First-principles data

formula  symmetry  system  method  SCPH atomic volume at room temperature using a machine learning interatomic potential [Å^3/atom]  MLP-based SCPH phonon entropy S_ph at room temperature [J/(mol K)]  experimental value
cubic potassium iodide (KI)  Pm-3m, no. 221  temperature: 300  PET-OMAD, anharmonic (SCPH), at 300 K (on a structure that the potential relaxed and DFT didn't)  39.80  110.0  KI (Fm-3m): volume 44.09 Å³/atom (diffraction), standard entropy 106.32 J/(mol K) (298.15 K)
RbNbCl6  R-3  temperature: 300  PET-OMAD, anharmonic (SCPH), at 300 K (on a structure that the potential relaxed and DFT didn't)  30.26  335.2  -
orthorhombic lead chloroiodide (PbICl)  Pnma, no. 62  temperature: 300  PET-OMAD, anharmonic (SCPH), at 300 K (on a structure that the potential relaxed and DFT didn't)  30.13  153.0  -
delafossite AgInO2  R-3m  temperature: 300  PET-MAD, anharmonic (SCPH), at 300 K, on a structure that the potential relaxed and DFT didn't  14.88  105.6  volume 14.63 Å³/atom (diffraction)
trigonal C₂Cs₂Pd  P-3m1, no. 164  temperature: 300  PET-OMAD, anharmonic (SCPH), at 300 K (on a structure that the potential relaxed and DFT didn't)  28.83  198.0  volume 29.02 Å³/atom (diffraction)
rhombohedral LaLiTe₂  R-3m, no. 166  temperature: 300  PET-MAD, anharmonic (SCPH), at 300 K, on a structure that the potential relaxed and DFT didn't  32.37  175.6  -
tetragonal tantalum(V) oxide (Ta₂O₅)  I4₁/amd, no. 141  temperature: 300  PET-MAD, anharmonic (SCPH), at 300 K, on a structure that the potential relaxed and DFT didn't  13.83  144.9  Ta2O5 (Pmmm): volume 12.73 Å³/atom (diffraction); Ta2O5 (β): standard entropy 143.1 J/(mol K) (298 K)
cubic Ba₂CrO₆Ta  Fm-3m, no. 225  temperature: 300  PET-OMat, anharmonic (SCPH), at 300 K, on a structure that the potential relaxed and DFT didn't  13.74  223  -
rhombohedral potassium calcium trifluoride (KCaF₃)  R-3c, no. 167  temperature: 300  PET-OMAD, anharmonic (SCPH), at 300 K (on a structure that the potential relaxed and DFT didn't)  16.94  158.0  -
triclinic C₂CaCuO₆  P-1, no. 2  temperature: 300  PET-OMat, anharmonic (SCPH), at 300 K (on a structure that the potential relaxed and DFT didn't)  11.60  181  -
cubic CdS₄Sc₂  Fd-3m, no. 227  temperature: 300  PET-OMAD, anharmonic (SCPH), at 300 K, on a structure that the potential relaxed and DFT didn't  21.89  203.0  -